{"compound": "Ca2H3Br", "space_group": "P-3m1", "method": "hybrid DFT (HSE06)", "calculated least direct gap [eV]": 2.84}
{"compound": "Pb2WO5", "space_group": "C2/c", "measured": "band gap = 3.4 eV (powder, UV/Vis reflectance edge)", "method": "hybrid DFT (HSE06)", "calculated least direct gap [eV]": 3.06}
{"compound": "NaLi(BF4)2", "space_group": "Ima2", "method": "r2SCAN0", "calculated least direct gap [eV]": 12.04, "density [g/cm³]": 2.54, "energy above competing phases [meV/atom]": 20}
{"compound": "CoZr4S8", "space_group": "Pm", "method": "DFT (r2SCAN)", "calculated least direct gap [eV]": 0.41}
{"compound": "Li2Si4O9", "space_group": "R-3", "method": "r2SCAN+rVV10", "calculated least direct gap [eV]": 5.97}
{"compound": "K2Ag2HfS4", "space_group": "C222", "method": "hybrid DFT (HSE06)", "calculated least direct gap [eV]": 3.29}
{"compound": "TlOCN", "space_group": "Ima2", "method": "hybrid DFT (HSE06)", "calculated least direct gap [eV]": 3.45}
{"compound": "Ruddlesden–Popper Sr3Ti2O7", "method": "hybrid DFT (HSE06)", "calculated least direct gap [eV]": 3.74}
{"compound": "NOF", "space_group": "P2_12_12_1", "method": "hybrid DFT (HSE06)", "calculated least direct gap [eV]": 5.23}
{"compound": "Ba3MnNb2O9", "space_group": "P-3m1", "method": "r2SCAN+U", "calculated least direct gap [eV]": 2.14}
{"compound": "Al3PSe3", "space_group": "Cm", "method": "hybrid DFT (HSE06)", "calculated least direct gap [eV]": 1.95, "density [g/cm³]": 3.50}
{"compound": "RaMgI4", "space_group": "I4_1/a", "method": "HSEsol", "calculated least direct gap [eV]": 4.31, "density [g/cm³]": 4.90, "energy above competing phases [meV/atom]": 49}
{"compound": "CuAl2SbTe2", "space_group": "I-4m2", "method": "hybrid DFT (HSE06)", "calculated least direct gap [eV]": 1.46}
{"compound": "CaPa2As4", "space_group": "I-42d", "method": "hybrid DFT (HSE06)", "calculated least direct gap [eV]": 0.82}
{"compound": "PdGeS3", "space_group": "Pmma", "measured": "PdGeS3 (monoclinic): density = 4.298 g/cm³ (X-ray density)", "method": "HSE06+D3", "calculated least direct gap [eV]": 2.09, "density [g/cm³]": 4.48, "energy above competing phases [meV/atom]": 9}
{"compound": "K4MgTe3O12", "space_group": "R-3m", "method": "hybrid DFT (HSE06)", "calculated least direct gap [eV]": 3.62}
{"compound": "Pb2Bi2SiO4(PO4)2", "space_group": "I2_12_12_1", "method": "hybrid DFT (HSE06)", "calculated least direct gap [eV]": 3.62}
{"compound": "BOF", "space_group": "Pca2_1", "method": "hybrid DFT (HSE06)", "calculated least direct gap [eV]": 11.19}
{"compound": "PO2Cl3", "space_group": "P-1", "method": "r2SCAN+D4", "calculated least direct gap [eV]": 3.49}
{"compound": "Cs2Pb2O3", "space_group": "R3m", "method": "r2SCAN+rVV10", "calculated least direct gap [eV]": 3.01}
{"compound": "PdSeS", "space_group": "P2_12_12_1", "measured": "PdSeS (alloy, Pbca): band gap = 0.65 eV", "method": "r2SCAN+rVV10", "calculated least direct gap [eV]": 0.87}
{"compound": "Tl2ScInCl6", "space_group": "Fm-3m", "method": "hybrid DFT (HSE06)", "calculated least direct gap [eV]": 2.83}
{"compound": "Ge2O3Te", "space_group": "Ima2", "method": "hybrid DFT (HSE06)", "calculated least direct gap [eV]": 2.95}
{"compound": "Li2TlSb", "space_group": "Fm-3m", "method": "hybrid DFT (HSE06)", "calculated least direct gap [eV]": 0.51}
{"compound": "vacancy-ordered double perovskite Tl2ZrCl6", "method": "hybrid DFT (HSE06)", "calculated least direct gap [eV]": 4.69, "calculated band gap with spin-orbit coupling [eV]": 4.50}
{"compound": "Cs2K2PdPt", "space_group": "P-6m2", "method": "DFT (r2SCAN)", "calculated least direct gap [eV]": 1.34}
{"compound": "Hf3Pt3ZnSb2", "space_group": "Imm2", "method": "hybrid DFT (HSE06)", "calculated least direct gap [eV]": 0.97, "density [g/cm³]": 12.75, "energy above competing phases [meV/atom]": -64}
{"compound": "high-pressure UO3", "measured": "UO3 (P21): band gap = 2.17 eV (experimental value quoted from Idriss)", "method": "DFT (r2SCAN)", "calculated least direct gap [eV]": 2.31}
{"compound": "CuInCl2", "space_group": "I-4m2", "method": "hybrid DFT (HSE06)", "calculated least direct gap [eV]": 2.70}
{"compound": "AgHgOBr", "space_group": "P2_1/c", "method": "r2SCAN+rVV10", "calculated least direct gap [eV]": 1.28}
{"compound": "CdSbS3", "space_group": "P-1", "method": "hybrid DFT (HSE06)", "calculated least direct gap [eV]": 2.02}
{"compound": "Th5O8Te2", "space_group": "I4/mmm", "method": "hybrid DFT (HSE06)", "calculated least direct gap [eV]": 1.67}